Experimental results

composition	cell volume (measured) [Å³]
NHS (Pnma, 48 atoms per cell, diffraction)	659.5
HfTe5 (Cmcm, 24 atoms per cell, 10 K, powder diffraction)	783.4
CoNi2S4 (Fd-3m, Z = 8, X-ray and neutron powder diffraction)	837
LaClO (P4/nmm, 6 atoms per cell, powder X-ray diffraction)	115.8